Compound & Symmetry & Theory & Result & observed \\
\hline
MgCo$_6$P$_4$ & P$\bar{6}$m2 & r²SCAN & frequency-pressure slope of the highest phonon mode 4.1 cm-1/GPa; mode Grüneisen parameter of the highest-frequency phonon 1.89; min. Grüneisen γ (modes ≥ 50 cm-1) 1.15; bulk modulus 209 GPa & - \\
TmCuSi & P63/mmc & r²SCAN & frequency-pressure slope of the highest phonon mode 4.7 cm-1/GPa; mode Grüneisen parameter of the highest-frequency phonon 1.38; min. Grüneisen γ (modes ≥ 50 cm-1) 0.8; bulk modulus 102 GPa & - \\
Bi8Te9 & R-3m & r2SCAN+rVV10 & frequency-pressure slope of the highest phonon mode 2.3 cm-1/GPa; mode Grüneisen parameter of the highest-frequency phonon 0.50; min. Grüneisen γ (modes ≥ 50 cm-1) 0.0; bulk modulus 30 GPa & - \\
Ba$_5$Sb$_3$F & I4/mcm & r2SCAN+rVV10 & frequency-pressure slope of the highest phonon mode 10.3 cm-1/GPa; mode Grüneisen parameter of the highest-frequency phonon 1.25; min. Grüneisen γ (modes ≥ 50 cm-1) 0.2; bulk modulus 30 GPa & - \\
Bi3ScO6 & R-3 & r²SCAN & frequency-pressure slope of the highest phonon mode 3.1 cm-1/GPa; mode Grüneisen parameter of the highest-frequency phonon 0.37; min. Grüneisen γ (modes ≥ 50 cm-1) -0.7; bulk modulus 75 GPa & - \\
La$_3$MoO$_6$ & R$\bar{3}$ & r2SCAN+U & frequency-pressure slope of the highest phonon mode 5.0 cm-1/GPa; mode Grüneisen parameter of the highest-frequency phonon 1.03; min. Grüneisen γ (modes ≥ 50 cm-1) -0.8; bulk modulus 116 GPa & - \\
lanthanum zirconate pyrochlore & - & r²SCAN & frequency-pressure slope of the highest phonon mode 4.9 cm-1/GPa; mode Grüneisen parameter of the highest-frequency phonon 1.12; min. Grüneisen γ (modes ≥ 50 cm-1) 0.5; bulk modulus 170 GPa & bulk modulus = 168 GPa (powder, synchrotron XRD in a diamond anvil cell) \\
Fe3Pt2 & P4/mmm & r²SCAN & frequency-pressure slope of the highest phonon mode 2.5 cm-1/GPa; mode Grüneisen parameter of the highest-frequency phonon 1.70; min. Grüneisen γ (modes ≥ 50 cm-1) 1.7; bulk modulus 208 GPa & - \\
Ce$_3$Ni$_{13}$B$_2$ & P6/mmm & r²SCAN & frequency-pressure slope of the highest phonon mode 5.2 cm-1/GPa; mode Grüneisen parameter of the highest-frequency phonon 1.33; bulk modulus 158 GPa & - \\
caesium tetrafluorobromate & Immm & r²SCAN & frequency-pressure slope of the highest phonon mode 5.6 cm-1/GPa; mode Grüneisen parameter of the highest-frequency phonon 0.19; min. Grüneisen γ (modes ≥ 50 cm-1) -0.04; bulk modulus 18 GPa & - \\
EuPdP & P63/mmc & r²SCAN & frequency-pressure slope of the highest phonon mode 5.7 cm-1/GPa; mode Grüneisen parameter of the highest-frequency phonon 1.57; min. Grüneisen γ (modes ≥ 50 cm-1) -0.2; bulk modulus 85 GPa & - \\
SrIr$_2$As$_2$ & I4/mmm & r²SCAN & frequency-pressure slope of the highest phonon mode 2.8 cm-1/GPa; mode Grüneisen parameter of the highest-frequency phonon 0.96; min. Grüneisen γ (modes ≥ 50 cm-1) 0.69; bulk modulus 92 GPa & - \\
CaGa$_4$O$_7$ & C2/c & r²SCAN & frequency-pressure slope of the highest phonon mode 6.0 cm-1/GPa; mode Grüneisen parameter of the highest-frequency phonon 0.85; min. Grüneisen γ (modes ≥ 50 cm-1) -4.5; bulk modulus 113 GPa & - \\
ScFeC$_2$ & P4/nmm & r²SCAN & frequency-pressure slope of the highest phonon mode 3.9 cm-1/GPa; mode Grüneisen parameter of the highest-frequency phonon 0.54; min. Grüneisen γ (modes ≥ 50 cm-1) 0.51; bulk modulus 177 GPa & - \\
neodymium orthoantimonate & P2$_1$/c & r²SCAN & frequency-pressure slope of the highest phonon mode 5.8 cm-1/GPa; mode Grüneisen parameter of the highest-frequency phonon 1.18; min. Grüneisen γ (modes ≥ 50 cm-1) 0.1; bulk modulus 154 GPa & - \\
Fe$_2$Co$_3$Ge & P$\bar{3}$m1 & r²SCAN & frequency-pressure slope of the highest phonon mode 1.9 cm-1/GPa; mode Grüneisen parameter of the highest-frequency phonon 1.30; min. Grüneisen γ (modes ≥ 50 cm-1) 1.2; bulk modulus 200 GPa & - \\
Ba$_3$Ti$_2$O$_7$ & Fmm2 & r²SCAN & frequency-pressure slope of the highest phonon mode 4.0 cm-1/GPa; mode Grüneisen parameter of the highest-frequency phonon 0.64; min. Grüneisen γ (modes ≥ 50 cm-1) -7.19; bulk modulus 100 GPa & - \\
aeschynite-type YCrWO$_6$ & - & r2SCAN+U & frequency-pressure slope of the highest phonon mode 3.5 cm-1/GPa; mode Grüneisen parameter of the highest-frequency phonon 0.72; min. Grüneisen γ (modes ≥ 50 cm-1) 0.01; bulk modulus 181 GPa & - \\
Nb$_3$Se$_4$ & P6$_3$/m & r²SCAN & frequency-pressure slope of the highest phonon mode 1.8 cm-1/GPa; mode Grüneisen parameter of the highest-frequency phonon 0.44; min. Grüneisen γ (modes ≥ 50 cm-1) 0.35; bulk modulus 74 GPa & - \\
ZrCuSn2 & P4/nmm & r²SCAN & frequency-pressure slope of the highest phonon mode 3.7 cm-1/GPa; mode Grüneisen parameter of the highest-frequency phonon 1.84; min. Grüneisen γ (modes ≥ 50 cm-1) 1.4; bulk modulus 100 GPa & - \\
Ir$_3$Si & I4/mcm & r²SCAN & frequency-pressure slope of the highest phonon mode 2.0 cm-1/GPa; mode Grüneisen parameter of the highest-frequency phonon 1.51; min. Grüneisen γ (modes ≥ 50 cm-1) 1.1; bulk modulus 324 GPa & - \\
HoMn6Sn6 & P6/mmm & r²SCAN & frequency-pressure slope of the highest phonon mode 6.2 cm-1/GPa; mode Grüneisen parameter of the highest-frequency phonon 1.56; min. Grüneisen γ (modes ≥ 50 cm-1) 1.1; bulk modulus 63 GPa & - \\
X2 phase YSO & - & r²SCAN & frequency-pressure slope of the highest phonon mode 7.4 cm-1/GPa; mode Grüneisen parameter of the highest-frequency phonon 0.72; bulk modulus 97 GPa & bulk modulus = 108 GPa (polycrystal, impulse excitation) \\
Ba$_3$Sc$_2$WO$_9$ & P$\bar{3}$m1 & r²SCAN & frequency-pressure slope of the highest phonon mode 6.6 cm-1/GPa; mode Grüneisen parameter of the highest-frequency phonon 1.15; min. Grüneisen γ (modes ≥ 50 cm-1) -0.1; bulk modulus 143 GPa & - \\